{"compound": "CuPdO2", "space_group": "Pmna", "method": "r²SCAN", "ΔE_f [eV/atom]": -0.7}
{"compound": "ZnInAlF6", "space_group": "Imma", "system": "holes", "method": "HSE06 + spin-orbit coupling", "remark": "The holes are so heavy that they may hop rather than move in bands, which the calculation assumes", "thermoelectric power at 900 K and a carrier density of 1e+18 cm⁻³ [μV K⁻¹]": 824, "thermoelectric power at 900 K and a carrier density of 1e+19 cm⁻³ [μV K⁻¹]": 625, "thermoelectric power at 900 K and a carrier density of 1e+20 cm⁻³ [μV K⁻¹]": 427, "thermoelectric power at 900 K and a carrier density of 1e+21 cm⁻³ [μV K⁻¹]": 224}
{"compound": "Li(NH3)B3H8", "space_group": "Cc", "method": "r2SCAN+rVV10", "ratio of bulk modulus to shear modulus": 2.43, "speed of sound (longitudinal) [km s⁻¹]": 4.46, "transverse speed of sound [km s⁻¹]": 2.30, "average sound velocity [km s⁻¹]": 2.58, "Θ_D [K]": 377, "minimum phonon thermal conductivity [W/(m K)]": 1.2}
{"compound": "K2TlPuF6", "space_group": "P21/c", "method": "r2SCAN+U", "absolute local spin moment on Pu including SOC [μB]": 4.22, "net spin magnetic moment including spin–orbit interaction [μB per formula unit]": 4.86}
{"compound": "SrInBi4", "space_group": "Cmcm", "method": "r2SCAN+rVV10", "DOS at E_F [per eV per atom]": 0.61}
{"compound": "Mo3Ru", "space_group": "P4/mmm", "method": "r²SCAN", "ρ_0λ within the basal plane [10⁻¹⁶ Ω m²]": 4.942, "ρλ along the c-axis [10⁻¹⁶ Ω m²]": 6.815}
{"compound": "Sr2TiO(PO4)2", "space_group": "Cc", "system": "Li(Sr) defect, 4a site at (0, 0.38, 0.5)", "method": "r2SCAN with HSE06 band edges", "remark": "further charges may be stable", "300 K emission peak width (FWHM) for capture of a CBM electron by the 0 charge state [eV]": 0.81}
{"compound": "MgZn2Te3(100)", "space_group": "I-4m2", "system": "d_slab = 6.5 Å", "method": "HSE", "calculated electronic band gap [eV]": 2.5}
{"compound": "ScSi2", "space_group": "P6/mmm", "method": "r2SCAN-L", "mean atomic volume [Å³ per atom]": 17, "experimental value": "volume = 15.02 Å³/atom (diffraction)"}
{"compound": "V5Si3", "space_group": "I4/mcm", "system": "(111) surface", "method": "r²SCAN", "WF [eV]": 4.4}
{"compound": "InSb2S4Cl", "space_group": "C2/m", "method": "r2SCAN0", "mean atomic volume [Å³ per atom]": 25, "experimental value": "volume = 24.32 Å³/atom (293 K, diffraction)"}
{"compound": "ordered Mg0.25Zn0.75Rh(11-20)", "space_group": "R-3m", "system": "d_slab = 6.4 Å", "method": "r²SCAN", "mean nearest-neighbor separation [Å]": 2.555, "slab thickness between the outermost nuclei [Å]": 4.533, "separation of the closest pair of atoms [Å]": 2.490}
{"compound": "RbBaYWO6(001)", "space_group": "P4/nmm", "method": "r²SCAN", "valence band maximum below the vacuum level [eV]": 4.0}
{"compound": "KV2IO8", "space_group": "C2/m", "method": "r²SCAN", "EFG tensor eigenvalue V_zz for K [×10²¹ V/m²]": -2.29, "asymmetry parameter η of the K EFG tensor": 0.41, "magnitude of e²qQ/h at the K site [MHz]": 3.33, "highest K NQR frequency [MHz]": 1.71, "EFG tensor eigenvalue V_zz for V [×10²¹ V/m²]": -2.71, "asymmetry parameter η of the V EFG tensor": 0.73}
{"compound": "PtCoO2 (0001) [R-3m]/SnF4 (001) [I4/mmm] interface", "method": "r2SCAN+rVV10", "d_min (film–substrate) [Å]": 2.02, "interface dipole potential step ΔV [eV]": -2.14}
{"compound": "amorphous Si59Mg24P17 oxide", "method": "r²SCAN", "remark": "a learned potential made the glass", "static relative permittivity": 5.103}